Experiment gives RhS2 (pyrite, Pa-3, Z = 4) a volume of the unit cell of 176.3 Å³.

Experiments find that RbH2PO4 (I-42d, Z = 4, neutron diffraction) has a volume of the unit cell of 422.4 Å³.

Experiment gives DyV6Sn6 (P6/mmm, Z = 1, single crystal, 295 K, single-crystal X-ray diffraction) a volume of the unit cell of 242.1 Å³.

Experiments find that Ag7Zr6F31 (R-3, hexagonal axes, Z = 3) has a volume of the unit cell of 1664 Å³.

Experiment gives PbCN2 (Pnma, 16 atoms per cell, powder XRD) a volume of the unit cell of 251 Å³.

Experiments find that Mn2Hg5 (tetragonal, P4/mbm, Z = 2) has a volume of the unit cell of 284.6 Å³.

Experiments find that W (bcc, Im-3m, 2 atoms per cell) has a volume of the unit cell of 31.52 Å³.

Experiment gives CoSe2 (pyrite, Pa-3, Z = 4) a volume of the unit cell of 201.3 Å³.

Experiments find that TlCl (CsCl type, Pm-3m, 2 atoms per cell, 298 K) has a volume of the unit cell of 56.62 Å³.

Experiment gives H6PdC4O4 (P21/m, 30 atoms per cell, 293 K, diffraction) a volume of the unit cell of 346.7 Å³.

Experiment gives Th2Au (I4/mcm, Z = 4) a volume of the unit cell of 327.6 Å³.

Experiments find that SbNSr3 (cubic antiperovskite, Pm-3m, Z = 1) has a volume of the unit cell of 138.4 Å³.

Experiments find that LaCrGe3 (P63/mmc, Z = 2, 295 K, neutron powder diffraction) has a volume of the unit cell of 189.8 Å³.

Experiment gives Cs2NaYbF6 (Fm-3m, 40 atoms per cell, powder X-ray diffraction) a volume of the unit cell of 732.9 Å³.

Experiment gives MnS (α, Fm-3m, 8 atoms per cell, quenched from 1150 C) a volume of the unit cell of 142.7 Å³.

Experiments find that SrB4H20N2 (Pbca, Z = 4, 298 K, diffraction) has a volume of the unit cell of 985.5 Å³.